formula  symmetry  system  method  remark  result  measured
Tl2Mn2O7  Fd-3m  -  HSE06  -  highest Mn on-site moment magnitude within atom-centered spheres 2.71 μB  ordered moment 2.5 μB (polycrystal, for Mn, 50 K, neutron powder diffraction)
YTa3N6  P21/m  Vac_N defect, Wyckoff position 2e at (0.47, 0.25, 0.1)  DD-RSH-CAM  further charges may be stable  charge-state transition level (2+/3+) referenced to the VBM 1.22 eV; charge-state transition level (2+/3+) under the CBM 0.00 eV; charge-state transition level (+/2+) referenced to the VBM 1.22 eV; charge-state transition level (+/2+) under the CBM 0.00 eV; charge-state transition level (0/+) referenced to the VBM 1.22 eV; charge-state transition level (0/+) under the CBM 0.00 eV  -
Ti4In2C  I41/amd  -  r2SCAN  -  net spin moment 0.20 μB per atom  -
TiV2Sb  Ama2  -  r2SCAN  -  density 7.11 g/cm^3  -
Li4MnFe3(BO3)4  P1  -  r²SCAN+U shifted to the HSE06 gap  -  principal index of refraction at λ = 589 nm with vibration direction 16° from c 1.74; refractive index n at 29° from [100] (λ = 589 nm) 1.78; index of refraction at 589 nm along a principal axis tilted 8° from b 1.78  -
scheelite-type sodium neodymium tungstate  I-4  -  HSE06  -  formation energy from the elements -2.54 eV atom⁻¹  -
ordered ZnSe0.875S0.125  F-43m  -  r2SCAN  -  shear modulus of elasticity 30.7 GPa; tensile modulus 79.8 GPa; Poisson coefficient 0.30; density 5.15 g/cm^3; hydrostatic bulk modulus 66.5 GPa; AU 0.81  -
KGaH4  Pnma  -  r²SCAN + spin-orbit coupling  -  spin-orbit-induced spin splitting in the valence band 0.00 meV; linear-in-k valence-band spin-splitting parameter 0.00 eV Å; spin splitting ΔCB 0.00 meV; conduction-band spin-splitting coefficient α 0.00 eV Å  -